First-principles data

Q: What does PBEsol give for HfTi2CN2 [P3m1]?
A: The average volume per atom is 10 Å³/atom.

Task: estimate the PET-OMAD-S (machine-learned potential) result for cubic perovskite CsHgF3.
Answer: average volume per atom 19 Å³/atom
Experiment gives CsHgF3 (Pm-3m) a volume of 19.09 Å³/atom (diffraction).

Task: estimate the B3LYP result for RbF3 (rubidium fluoride) [R-3m, no. 166].
Answer: average volume per atom 25 Å³/atom

Task: estimate the PET-OMat-S (machine-learned potential) result for LiCrS2 (lithium chromium sulfide) [P-3m1, no. 164] (remark: not the ground state).
Answer: average volume per atom 16 Å³/atom
Experiment gives it a volume of 15.57 Å³/atom (diffraction).

Task: estimate the r2SCANh result for Mg2HfTiO6 (magnesium hafnium titanium oxide) [R3, no. 146].
Answer: average volume per atom 11 Å³/atom

Task: estimate the r2SCAN+rVV10 result for TlScO2 (thallium scandium oxide) [R-3m, no. 166].
Answer: average volume per atom 14 Å³/atom

Task: estimate the PET-OMAD-S (machine-learned potential) result for β-cristobalite SiO2 [I-42d, no. 122].
Answer: average volume per atom 15 Å³/atom
As measured, SiO2 (P3121) has a volume of 12.58 Å³/atom (diffraction).

Q: What does r2SCAN give for O1 Si1 Zr1 [P4/nmm, no. 129]?
A: The average volume per atom is 13 Å³/atom.

Task: estimate the r2SCAN+U result for ZnNiCo3O8 (zinc nickel cobalt oxide) [Cm, no. 8].
Answer: average volume per atom 10 Å³/atom

Task: estimate the r2SCAN result for K2PtCl6-type Rb2ZrCl6.
Answer: average volume per atom 29 Å³/atom
In the lab, Rb2ZrCl6 (Fm-3m) shows a volume of 29.29 Å³/atom (diffraction).

Q: What does r2SCAN+rVV10 give for CsAuO (cesium gold oxide) [Cmcm, no. 63]?
A: The average volume per atom is 29 Å³/atom.
In the lab, CsAuO (I4/mmm) shows a volume of 26.54 Å³/atom (diffraction).

Task: estimate the r2SCAN+rVV10 result for UPdSb (uranium palladium antimonide) [P63mc, no. 186].
Answer: average volume per atom 23 Å³/atom

Q: What does r2SCAN give for BaNi2Te2 (barium nickel telluride) [I4/mmm, no. 139]?
A: The average volume per atom is 24 Å³/atom.

Q: What does PBE give for Na2MnVO4 (sodium manganese vanadium oxide) [Pc, no. 7]?
A: The average volume per atom is 14 Å³/atom.

Task: estimate the EAM (force field) result for L12 PdCu3 [Pm-3m].
Answer: average volume per atom 13 Å³/atom
In the lab, PdCu3 (Pm-3m) shows a volume of 12.56 Å³/atom (diffraction).

Task: estimate the PBE result for ScFeCo2B2 (scandium iron cobalt boride) [Cmmm, no. 65].
Answer: average volume per atom 10 Å³/atom

Q: What does PBE give for SbB3N4 [P-43m]?
A: The average volume per atom is 9 Å³/atom.

Task: estimate the r2SCAN+rVV10 result for Pb1 Po4 Rb2 Sn1 [I-42m, no. 121].
Answer: average volume per atom 40 Å³/atom

Task: estimate the PBE result for rock-salt LiCl [Fm-3m].
Answer: average volume per atom 17 Å³/atom
As measured, it has a volume of 17.00 Å³/atom (diffraction).

Q: What does r2SCAN give for intermetallic Li25Lu6Ir5 [P4/mmm, no. 123]?
A: The average volume per atom is 20 Å³/atom.

Task: estimate the rev-vdW-DF2 result for Mg3In2As4 (magnesium indium arsenide) [P-43m, no. 215].
Answer: average volume per atom 27 Å³/atom

Task: estimate the BEEF-vdW result for ReCoP (rhenium cobalt phosphide) [Pnma, no. 62].
Answer: average volume per atom 12 Å³/atom

Task: estimate the PBE+D3 result for cubic antiperovskite Ca3NSb.
Answer: average volume per atom 22 Å³/atom
When Ca3NSb (Pm-3m) is measured, the volume is 22.87 Å³/atom (diffraction).

Q: What does r2SCAN give for PaSi2 (protactinium silicide) [I41/amd, no. 141] (spin polarization neglected)?
A: The average volume per atom is 18 Å³/atom.